r2SCAN+rVV10 gives monoclinic TaKCl₆ (C2/c) a mean atomic volume of 25.9 A^3/atom.
r2SCAN predicts that tetragonal NaBH₄ (P4₂/nmc) has a mean atomic volume of 8.9 A^3/atom.
r2SCAN gives tetragonal InRh₂Pu₂ (P4/mbm) a mean atomic volume of 21.4 A^3/atom.
r2SCAN gives hexagonal Al₅Fe₂ (P6₃/mmc) a mean atomic volume of 13.9 A^3/atom.
r2SCAN predicts that orthorhombic SnLa₁₂Si₅ (Immm) has a mean atomic volume of 30.7 A^3/atom.
HSE06 predicts that monoclinic InLi₂BS₄ (Pc) has a mean atomic volume of 18.8 A^3/atom.
r2SCAN predicts that rhombohedral RuV₃Nb₂ (R3̄m) has a mean atomic volume of 15.2 A^3/atom.
rev-vdW-DF2 gives monoclinic Cd₂ZnPbSe₂Te₂ (Cm) a mean atomic volume of 32.1 A^3/atom.
r2SCAN gives orthorhombic Co₂MgP (Pnma) a mean atomic volume of 12.5 A^3/atom.
r2SCAN gives monoclinic Zr₄Hf₂KAs₃Te₆ (C2/m) a mean atomic volume of 30.3 A^3/atom.
HSE06 gives tetragonal CoLuSi (P4/nmm) a mean atomic volume of 16.4 A^3/atom.
r2SCAN gives monoclinic Sn₂Be₂PAs₃ (C2) a mean atomic volume of 21.6 A^3/atom.
r2SCAN gives orthorhombic Al₅Co₆Mn (Cmmm) a mean atomic volume of 11.4 A^3/atom.
r2SCAN gives tetragonal Pd₂EuSi₂ (I4/mmm) a mean atomic volume of 17.8 A^3/atom.
r2SCAN+D3(BJ) predicts that Pb2CdI6 (P-31m) (at 6 GPa) has a mean atomic volume of 33.2 A^3/atom.
r2SCAN predicts that cubic SnPtLi₂ (F4̄3m) has a mean atomic volume of 15.7 A^3/atom.
r2SCAN predicts that tetragonal AgZrMgSc (P4mm) has a mean atomic volume of 21.2 A^3/atom.
MACE-MPA-0 (machine-learned potential) gives cubic RhRuMnGe (F4̄3m) a mean atomic volume of 13.9 A^3/atom.
r2SCAN predicts that orthorhombic Ga₅Y (Cmmm) has a mean atomic volume of 18.8 A^3/atom.
PBEsol predicts that rhombohedral Ag₃NiMg₂ (R3̄m) has a mean atomic volume of 17.2 A^3/atom.
r2SCAN predicts that tetragonal UAsSe (I4/mmm) has a mean atomic volume of 23.1 A^3/atom. When UAsSe (P4/nmm) is measured, the volume is 22.11 Å³/atom (diffraction).
PET-MAD-S 1.6 (machine-learned potential) gives monoclinic Ga₄Cu₂La₃ (C2/m) a mean atomic volume of 22.7 A^3/atom.
r2SCAN gives Hf8Ni3Ag (P4/mmm) a mean atomic volume of 18.4 A^3/atom.
r2SCAN predicts that monoclinic Sc₈GeTe₃ (Pm) has a mean atomic volume of 23.2 A^3/atom.
r2SCAN gives tetragonal AlInSb₂ (P4̄m2) ((001)-plane biaxial strain: -0.8%) a mean atomic volume of 31.9 A^3/atom.
r2SCAN predicts that orthorhombic Au₄Ba₃Ge₄ (Immm) has a mean atomic volume of 25.6 A^3/atom.
PBEsol predicts that tetragonal Pb₂Al₂PdNi (P4̄m2) has a mean atomic volume of 19.5 A^3/atom.
r2SCAN predicts that orthorhombic Pd₂Y₂Si₃ (Cmcm) has a mean atomic volume of 18.0 A^3/atom.
r2SCAN predicts that tetragonal Zr₄ScN₅ (I4/m) has a mean atomic volume of 11.9 A^3/atom.
r2SCAN predicts that tetragonal Ru₅FeTa₂B₂ (P4/mbm) has a mean atomic volume of 12.7 A^3/atom.
HSE06 predicts that orthorhombic Al₂GaAu₂ (Cmc2₁) has a mean atomic volume of 17.8 A^3/atom.
r2SCAN gives BaAgO2 (P4/mmm) a mean atomic volume of 16.7 A^3/atom.